First-principles data

MnAlSi in Pnma, orthorhombic was studied in r²SCAN, where its entropy of lattice vibrations at 50 K equals 0.9 J/(mol K), its entropy of lattice vibrations at 100 K equals 7.8 J/(mol K), its entropy of lattice vibrations at 200 K equals 32.1 J/(mol K), its entropy of lattice vibrations at 298 K equals 54.3 J/(mol K), its entropy of lattice vibrations at 600 K equals 101.1 J/(mol K) and its entropy of lattice vibrations at 1000 K equals 138.0 J/(mol K).
Experimentally, SrPtAs (P63/mmc) has a Sommerfeld coefficient of 7.32 mJ/(mol K²). SrPtAs in P63/mmc, hexagonal was studied in r²SCAN, where its convex hull distance ΔE_hull equals 15 meV atom⁻¹, its E_coh equals 4.60 eV/atom, its Fermi-level density of states equals 0.63 per eV per atom, its unrenormalized Sommerfeld coefficient γ0 equals 4.44 mJ/(mol K²), its volumetric mass density equals 8.36 g/cm3 and its formation energy with SOC equals -1.123 eV/atom.
NdNi2P2 in I4/mmm, tetragonal was studied in PBEsol+DMFT, where its Sommerfeld parameter γ equals 4.490 mJ/(mol K²).
Within PBEsol+DMFT, B2 CoGa in Pm-3m (+3.6% uniaxial strain along [001], other dimensions held) is found to have a Sommerfeld parameter γ of 5.164 mJ/(mol K²).
the Pd4AuSn (100) surface in C2/m, monoclinic (4.2 Å thin film) was studied in PBEsol+DMFT, where its Sommerfeld parameter γ equals 13.326 mJ/(mol K²).
Within r²SCAN+rVV10, BiOF in Pnma is found to have an entropy of lattice vibrations at 50 K of 10.5 J/(mol K), an entropy of lattice vibrations at 100 K of 30.3 J/(mol K), an entropy of lattice vibrations at 200 K of 63.9 J/(mol K), an entropy of lattice vibrations at 298 K of 88.5 J/(mol K), an entropy of lattice vibrations at 600 K of 137.4 J/(mol K) and an entropy of lattice vibrations at 1000 K of 174.6 J/(mol K).
Cs2YCd3F12 in R-3m was studied in r²SCAN, where its convex hull distance ΔE_hull equals 76 meV atom⁻¹, its E_coh equals 3.93 eV/atom, its Fermi-level density of states equals 0.26 per eV per atom, its unrenormalized Sommerfeld coefficient γ0 equals 11.0 mJ/(mol K²) and its volumetric mass density equals 4.21 g/cm3.
GaAlSb2 in R3m was studied in r²SCAN (remark: doubtful: differences from other cells or methods may come from unequal k-meshes, smearings or other settings), where its directionally averaged linear coefficient of thermal expansion (CTE) at 300 K equals 5.993 ppm/K, its α⊥c(300 K) equals 5.876 ppm/K, its c-axis coefficient of thermal expansion (CTE) at 300 K equals 6.229 ppm/K, its average Grüneisen parameter at 300 K equals 0.744 and its S(298.15 K) equals 138.88 J/(mol K).
Ba2U2O7 in Imma, orthorhombic was studied in r²SCAN+U, where its entropy of lattice vibrations at 50 K equals 35 J/(mol K), its entropy of lattice vibrations at 100 K equals 99 J/(mol K), its entropy of lattice vibrations at 200 K equals 212 J/(mol K), its entropy of lattice vibrations at 298 K equals 299 J/(mol K), its entropy of lattice vibrations at 600 K equals 474 J/(mol K) and its entropy of lattice vibrations at 1000 K equals 610 J/(mol K).
Ce3NdY2N6 in C2/m, monoclinic was studied in r²SCAN, where its convex hull distance ΔE_hull equals 16 meV atom⁻¹, its Fermi-level density of states equals 0.52 per eV per atom, its unrenormalized Sommerfeld coefficient γ0 equals 14.8 mJ/(mol K²), its volumetric mass density equals 7.19 g/cm3 and its net magnetic moment excluding Nd 4f moments equals 0.00 μB per formula unit.
Within PBEsol+DMFT, WPtNi2Ge2 in P4mm, tetragonal is found to have a Sommerfeld parameter γ of 8.478 mJ/(mol K²).
Within r²SCAN, Ti3IrO in I4/mcm is found to have a convex hull distance ΔE_hull of 6 meV atom⁻¹, an E_coh of 6.40 eV/atom, a Fermi-level density of states of 0.54 per eV per atom, an unrenormalized Sommerfeld coefficient γ0 of 6.40 mJ/(mol K²), a volumetric mass density of 8.70 g/cm3 and a formation energy with SOC of -1.596 eV/atom.
Within r²SCAN, CaIrAl5 in P4/mmm is found to have a convex hull distance ΔE_hull of 72 meV atom⁻¹, an E_coh of 4.41 eV/atom, a Fermi-level density of states of 0.28 per eV per atom, an unrenormalized Sommerfeld coefficient γ0 of 4.69 mJ/(mol K²), a volumetric mass density of 4.79 g/cm3 and a formation energy with SOC of -0.529 eV/atom.
Pt4CuAu in P4/mmm was studied in r²SCAN, where its convex hull distance ΔE_hull equals 72 meV atom⁻¹, its E_coh equals 5.03 eV/atom, its Fermi-level density of states equals 1.24 per eV per atom, its unrenormalized Sommerfeld coefficient γ0 equals 17.46 mJ/(mol K²), its volumetric mass density equals 19.16 g/cm3 and its formation energy with SOC equals -0.031 eV/atom.
Within PBEsol+DMFT, WRu5Si4 in P4/mmm, tetragonal is found to have a Sommerfeld parameter γ of 7.11 mJ/(mol K²).
the Ir8Pd (110) surface in I4/mmm, tetragonal (11.5 Å thin film) was studied in PBEsol+DMFT, where its Sommerfeld parameter γ equals 25.623 mJ/(mol K²).
Sr2PtCuGa4 in Amm2, orthorhombic was studied in r²SCAN, where its convex hull distance ΔE_hull equals 43 meV atom⁻¹, its E_coh equals 3.67 eV/atom, its Fermi-level density of states equals 0.42 per eV per atom, its unrenormalized Sommerfeld coefficient γ0 equals 7.84 mJ/(mol K²), its volumetric mass density equals 6.96 g/cm3 and its formation energy with SOC equals -0.594 eV/atom.
Within r²SCAN, HfZrTiNi2Pd2As4 in Pm, monoclinic is found to have a convex hull distance ΔE_hull of 16 meV atom⁻¹, an E_coh of 4.98 eV/atom, a Fermi-level density of states of 0.18 per eV per atom, an unrenormalized Sommerfeld coefficient γ0 of 4.6 mJ/(mol K²), a volumetric mass density of 8.60 g/cm3 and a formation energy with SOC of -0.825 eV/atom.
Within r²SCAN, CaCoNi2Ga4 in R-3m, rhombohedral is found to have a convex hull distance ΔE_hull of 61 meV atom⁻¹, an E_coh of 3.81 eV/atom, a Fermi-level density of states of 0.36 per eV per atom, an unrenormalized Sommerfeld coefficient γ0 of 6.72 mJ/(mol K²) and a volumetric mass density of 6.58 g/cm3.
Within r²SCAN, Hf9Re4Si in P63/mmc, hexagonal is found to have a convex hull distance ΔE_hull of 0.0 meV atom⁻¹, an E_coh of 6.99 eV/atom, a Fermi-level density of states of 0.61 per eV per atom, an unrenormalized Sommerfeld coefficient γ0 of 20.3 mJ/(mol K²), a volumetric mass density of 14.49 g/cm3 and a formation energy with SOC of -0.416 eV/atom.
Zr2Ni2IrPtAl2 in P-4m2 was studied in r²SCAN, where its convex hull distance ΔE_hull equals 67 meV atom⁻¹, its E_coh equals 5.91 eV/atom, its Fermi-level density of states equals 0.35 per eV per atom, its unrenormalized Sommerfeld coefficient γ0 equals 6.64 mJ/(mol K²), its volumetric mass density equals 10.02 g/cm3 and its formation energy with SOC equals -0.817 eV/atom.
La2Rh3Pt in R-3m was studied in PBEsol+DMFT, where its Sommerfeld parameter γ equals 9.678 mJ/(mol K²).
Within r²SCAN, ScMo2AlC2 MAX phase is found to have a convex hull distance ΔE_hull of 3 meV atom⁻¹, an E_coh of 6.12 eV/atom, a Fermi-level density of states of 0.51 per eV per atom, an unrenormalized Sommerfeld coefficient γ0 of 7.26 mJ/(mol K²) and a volumetric mass density of 6.26 g/cm3.
CaLaPt5Ge2 in P4/mmm, tetragonal was studied in r²SCAN, where its convex hull distance ΔE_hull equals 86 meV atom⁻¹, its E_coh equals 5.58 eV/atom, its Fermi-level density of states equals 0.37 per eV per atom, its unrenormalized Sommerfeld coefficient γ0 equals 7.74 mJ/(mol K²), its volumetric mass density equals 12.8 g/cm3 and its formation energy with SOC equals -0.846 eV/atom.
Mn2CoInC in P4/mmm was studied in r²SCAN, where its convex hull distance ΔE_hull equals 109 meV atom⁻¹, its E_coh equals 4.27 eV/atom, its Fermi-level density of states equals 0.37 per eV per atom, its unrenormalized Sommerfeld coefficient γ0 equals 4.35 mJ/(mol K²) and its volumetric mass density equals 7.70 g/cm3.
Within PBEsol+DMFT, RuTiAl in I4mm, tetragonal (shear strain of +2.25% between the [110] and [001] directions) is found to have a Sommerfeld parameter γ of 17.577 mJ/(mol K²).
HfRuNiSi2 in I-4m2, tetragonal was studied in PBEsol+DMFT, where its Sommerfeld parameter γ equals 5.535 mJ/(mol K²).
Within r²SCAN, Mo2CoB2 in Immm, orthorhombic is found to have a convex hull distance ΔE_hull of 0.0 meV atom⁻¹, an E_coh of 6.13 eV/atom, a Fermi-level density of states of 0.52 per eV per atom, an unrenormalized Sommerfeld coefficient γ0 of 6.15 mJ/(mol K²) and a volumetric mass density of 8.93 g/cm3.
Within r²SCAN+rVV10, Ba6AsS4 in Cmcm is found to have a convex hull distance ΔE_hull of 37 meV atom⁻¹, an E_coh of 4.67 eV/atom, a Fermi-level density of states of 0.18 per eV per atom, an unrenormalized Sommerfeld coefficient γ0 of 4.6 mJ/(mol K²) and a volumetric mass density of 4.44 g/cm3.
Within r²SCAN, V5NiRh4 in Pmmm is found to have a convex hull distance ΔE_hull of 48 meV atom⁻¹, an E_coh of 5.33 eV/atom, a Fermi-level density of states of 0.85 per eV per atom, an unrenormalized Sommerfeld coefficient γ0 of 20.1 mJ/(mol K²) and a volumetric mass density of 9.13 g/cm3.
Y5Zn2Bi in I4/mcm, tetragonal was studied in r²SCAN, where its convex hull distance ΔE_hull equals 0.0 meV atom⁻¹, its E_coh equals 3.74 eV/atom, its Fermi-level density of states equals 0.63 per eV per atom, its unrenormalized Sommerfeld coefficient γ0 equals 11.92 mJ/(mol K²), its volumetric mass density equals 6.06 g/cm3 and its formation energy with SOC equals -0.496 eV/atom.
Nb6AlSn in Pm-3, cubic was studied in PBEsol+DMFT, where its Sommerfeld parameter γ equals 35.696 mJ/(mol K²).